Ni3(AsO4)2 (Cmce) | r²SCAN+U | specific heat c_v at 298 K 0.519 J/(g K)
IrCu3Al3 (R3m) | GGA-PBEsol | volume per atom 13.5 Å^3/atom
Na2Ca3Si3O10 (C2/c) | r²SCAN | 46 component of the elastic stiffness tensor in Voigt notation 8.6 GPa
Sc3Ni2IrAl3 (P-62m) | r²SCAN | Sc 3d projected DOS at the Fermi level (states/eV per Sc atom) 0.98 | Ni 3d projected DOS at the Fermi level (states/eV per Ni atom) 0.43 | Ir 5d projected DOS at the Fermi level (states/eV per Ir atom) 0.38 | Al 3p projected DOS at the Fermi level (states/eV per Al atom) 0.56
CsCdCo2Cl8 (P-1) | r²SCAN+U+rVV10 | number of electrons in occupied 3p states per Cl atom 5.6 | normalized first moment of the occupied Cl 3p projected density of states about the VBM -1.84 eV
LaMg2ZnP3 (P63/mmc) | r²SCAN | a-axis lattice thermal conductivity at 300 K (r2SCAN, phonon BTE) 10.40 W/(m·K) | r2SCAN lattice thermal conductivity κ_L in the b direction at 300 K from the phonon Boltzmann equation 10.40 W/(m·K) | phonon thermal conductivity along the c axis at 300 K from r2SCAN Boltzmann transport calculations 4.26 W/(m·K) | mean free path above which phonons carry half of the heat at 300 K (Boltzmann transport, r²SCAN) 43.6 nm | isotope-pure κ_ph at T = 300 K, averaged over directions (BTE, r2SCAN) 8.62 W/(m·K) | relative weight of four-phonon processes in the scattering of heat-conducting phonons at 300 K (r2SCAN Boltzmann transport) 6.3 %
Li4SrIn4Ge4 (P-3m1), (10-12) surface | r²SCAN | surface energy 0.51 J/m²
RhZn (Pm-3m) | r²SCAN | volume per atom 13.3 Å^3/atom
tin disulfide (0001)/CaGe2O5 (100) heterointerface | r²SCAN+rVV10 with HSE06 band edges | valence band lineup (film measured from the substrate) 1.16 eV | conduction band lineup (film measured from the substrate) -1.22 eV
K2Ba3Br8 (Cmmm) | r²SCAN+rVV10 | hull distance 93 meV/atom | cohesive energy per atom 3.85 eV/atom | crystallographic density D_x 3.86 g/cc
C14 Laves phase TiFe2 | r²SCAN | normalized volume derivative of the magnetic moment, (V/M)(dM/dV) 1.18 | modulus of hydrostatic compression 145 GPa [measured: bulk modulus = 193 GPa (powder, energy-dispersive XRD in diamond anvil cell)]
La3Ni2Cu9 (Immm) | r²SCAN | theoretical band gap E_g 0.00 eV
La2BiCuS5 (Pnma), hole transport | HSE06+SOC | Seebeck coefficient at 600 K and a carrier concentration of 1e+18 cm⁻³ 620 μV/K | Seebeck coefficient at 600 K and a carrier concentration of 1e+19 cm⁻³ 424 μV/K | Seebeck coefficient at 600 K and a carrier concentration of 1e+20 cm⁻³ 246 μV/K | Seebeck coefficient at 600 K and a carrier concentration of 1e+21 cm⁻³ 110 μV/K
Mn4Ga2CN (P-3m1) | r²SCAN | mean atoms-in-molecules (AIM) charge on Mn 0.92 e | mean atoms-in-molecules (AIM) charge on Ga -0.34 e | mean atoms-in-molecules (AIM) charge on C -1.38 e | mean atoms-in-molecules (AIM) charge on N -1.59 e
jadeite (NaAlSi2O6) | HSE | theoretical minimum direct band gap 7.52 eV
In3Al3P5Bi (Cm) | PET-OMat-S (machine-learned potential) | formation enthalpy -0.28 eV/atom
SrPt2P3 (P2_1/c) | r²SCAN | hull distance 38 meV/atom | cohesive energy per atom 4.88 eV/atom | crystallographic density D_x 7.25 g/cc | formation energy E_f calculated with spin–orbit coupling (SOC) -0.972 eV/atom
Na2LiRhCl6 (R3), neutral vacancy on the Na sublattice (site 1 of 2), 30-atom cell | r²SCAN | average displacement of first-nearest-neighbor atoms away from the defect site 0.019 Å | maximum host-atom displacement 0.302 Å
Y2MgSiO6 (P2_1) | r²SCAN+U | formation enthalpy -3.56 eV/atom
Ge8Te7Se (R3m), electrons | HSE06+SOC | Seebeck coefficient at 300 K and a carrier concentration of 1e+18 cm⁻³ -319 μV/K | Seebeck coefficient at 300 K and a carrier concentration of 1e+19 cm⁻³ -148 μV/K | Seebeck coefficient at 300 K and a carrier concentration of 1e+20 cm⁻³ -79 μV/K | Seebeck coefficient at 300 K and a carrier concentration of 1e+21 cm⁻³ -51 μV/K
MgNiCoF6 (P-31c) | r²SCAN+U | mean atoms-in-molecules (AIM) charge on Mg 1.79 e | mean atoms-in-molecules (AIM) charge on Ni 1.53 e | mean atoms-in-molecules (AIM) charge on Co 1.54 e | mean atoms-in-molecules (AIM) charge on F -0.81 e
Au2Al3Bi (P-3m1) | r²SCAN | net magnetic moment μ 0.00 μB/atom
Nb2Ta (C2/m), +1.5% uniaxial strain along [100] | HSE | wavenumber of the lowest-lying optical phonon at the Brillouin zone centre (negative if imaginary) 137.9 cm-1
beta-Ca2SiO4 (P21/c), neutral Si vacancy, Si-rich | r²SCAN | ΔE_f 12.06 eV
Ba4P2O (I4/mmm), (112) surface, ending in half a plane of Ba over Ba, from the bulk band edges | r²SCAN+rVV10 | surface electron affinity (EA) 1.40 eV
InSb/InAs0.4375Sb0.5625 on InAs0.5Sb0.5(001) | HSE06+SOC (remark: a layer has next to no gap) | conduction band lineup (second layer measured from the first layer) -0.418 eV | valence band lineup (first layer measured from the second layer) 0.319 eV | theoretical bandgap of the first layer 0.117 eV | theoretical bandgap of the second layer 0.0178 eV
SrSn3Te4 (P4/mmm) | r²SCAN and r²SCAN+rVV10 (remark: has imaginary modes) | optical dielectric constant 29.7 | refraction index 5.45 | linear birefringence 1.100 | sub-bandgap reflectance 0.476 | electronic polarizability volume 57.5 Å³ per formula unit | maximum polar-mode LO frequency ω_LO 160 cm-1
Fr2NaYbAt6 (Fm-3m) | r²SCAN+rVV10 (remark: One compound that might be among its lowest competing phases, Yb6At13 (structure by analogy, space group P-1, with 38 atoms in its primitive cell), went uncalculated, so the energy above the hull may be too low) | hull distance 24 meV/atom
CsCuPS4 (I4/mcm) | r²SCAN+rVV10 | magnitude of the Cu quadrupole coupling constant 13.9 MHz | highest NQR transition frequency for Cu 7.04 MHz | zz component of the P electric-field-gradient tensor in its principal axis system -0.55 ×10²¹ V/m² | EFG asymmetry parameter η at the P site 0.00 | zz component of the S electric-field-gradient tensor in its principal axis system 16.5 ×10²¹ V/m² | EFG asymmetry parameter η at the S site 0.60
Mg3WN4 (Pmn21) | HSE | theoretical minimum direct band gap 5.00 eV
Cu3PS4 (P-43m) | r²SCAN | formation enthalpy -0.35 eV/atom
PbCrAsO6 (P312) | r²SCAN+U | zz component of the As electric-field-gradient tensor in its principal axis system 0.43 ×10²¹ V/m² | EFG asymmetry parameter η at the As site 0.00 | magnitude of the As quadrupole coupling constant 3.26 MHz | highest NQR transition frequency for As 1.63 MHz | zz component of the O electric-field-gradient tensor in its principal axis system -7.01 ×10²¹ V/m² | EFG asymmetry parameter η at the O site 0.79